First-principles data

As2 La4 Ni4 P1 Sb1 (Imm2); PBEsol+DMFT; γ 13.42 mJ/(mol K²)
Co4 Hf3 V1 (P4/mmm), +2% isotropic strain within the (001) plane; PBEsol+DMFT; γ 50.512 mJ/(mol K²)
Ag1 Co3 Cu4 (Pmm2); PBEsol+DMFT; γ 108.08 mJ/(mol K²)
Mo1 Pt8 W1 (P4/m); PBEsol+DMFT; γ 21.72 mJ/(mol K²)
Ni3 P1, (001)-oriented film, thickness ≈ 10 Å, Pt substituted for the outermost Ni; PBEsol+DMFT; γ 5.012 mJ/(mol K²)
Co4PtAl5 (P4/mmm), +3.38% shear strain between [110] and [001]; PBEsol+DMFT; γ 8.58 mJ/(mol K²)
As4 Co1 Ni1 W2 (P-3m1); PBEsol+DMFT; γ 8.928 mJ/(mol K²)
Cu1 Ir8(1 1 0) (I4/mmm), slab thickness = 11.4 Å; PBEsol+DMFT; γ 26.802 mJ/(mol K²)
IrRhZnSi (F-43m), (110) surface, 4.2 Å film; PBEsol+DMFT; γ 6.712 mJ/(mol K²)
Cr4 Hf1 Ta1 (F-43m); PBEsol+DMFT; γ 10.068 mJ/(mol K²)
Cd1 Cu2 O4 (Fd-3m); PBEsol+DMFT (remark: doubtful: the run may have ended in a false, metastable or unconverged electronic or spin state); γ 47.481 mJ/(mol K²)
As2 Ni5 Sn1(0 0 1) (Immm), slab thickness = 16.7 Å; PBEsol+DMFT; γ 12.536 mJ/(mol K²)
La1 Mn4 Zr1 (F-43m), (1+1) SL; PBEsol+DMFT; γ 98.76 mJ/(mol K²)
C3 Hf1 Nb1 Ta1 (P-3m1); PBEsol+DMFT; γ 4.146 mJ/(mol K²)
S3 Se1 V1 Zr1 (Pm); PBEsol+DMFT; γ 25.866 mJ/(mol K²)
2H-NbS2, uniaxial strain ε = -1% along [11-20]; PBEsol+DMFT; γ 7.533 mJ/(mol K²) [measured: unstrained NbS2 (2H, P63/mmc): Sommerfeld coefficient 18 mJ/(mol K²) (approximate value)]
Ta1 Ti1 W2 (F-43m); PBEsol+DMFT; γ 11.168 mJ/(mol K²)
Nb1 Re1 Ta2 (Fm-3m); PBEsol+DMFT; γ 7.828 mJ/(mol K²)
Mn3 P1 (I-4), +1.6% [001] uniaxial strain, lateral dimensions fixed; PBEsol+DMFT; γ 27.908 mJ/(mol K²) [measured: unstrained Mn3 P1 (I-4): Sommerfeld coefficient 104 mJ/(mol K²)]
Co1 Cu3 Sc4 (P4/mmm), -3.6% isotropic strain within the (001) plane; PBEsol+DMFT; γ 17.296 mJ/(mol K²)
S3 V2 (R-3c); PBEsol+DMFT; γ 8.195 mJ/(mol K²)
RhNi3 (P63/mmc), (0001) surface, 8.2 Å film; PBEsol+DMFT; γ 59.84 mJ/(mol K²)
B2 Hf2 Mn1 (P4/mbm); PBEsol+DMFT; γ 4.190 mJ/(mol K²)
TaCo2Al (Fm-3m); PBEsol+DMFT; γ 19.160 mJ/(mol K²)
O4 Ti1 Zr7 (P3m1); PBEsol+DMFT; γ 9.59 mJ/(mol K²)
Ge3 Ru2 Si1 (P3m1); PBEsol+DMFT; γ 8.382 mJ/(mol K²)
B4 Ti1 Zr1 (P6/mmm), (1+1) SL; PBEsol+DMFT; γ 1.710 mJ/(mol K²)
Co4 Ir1 Ru1 (Amm2); PBEsol+DMFT; γ 53.070 mJ/(mol K²)
Co1 Cu2 Ir1 Ni4 (I4/mmm); PBEsol+DMFT; γ 44.488 mJ/(mol K²)
Ga1 Ge1 Mn2 (I4mm); PBEsol+DMFT; γ 11.568 mJ/(mol K²)
MnCo2Fe9 (P4/mmm); PBEsol+DMFT; γ 94.84 mJ/(mol K²)
Co1 Rh7 W1 (Fmm2); PBEsol+DMFT; γ 32.760 mJ/(mol K²)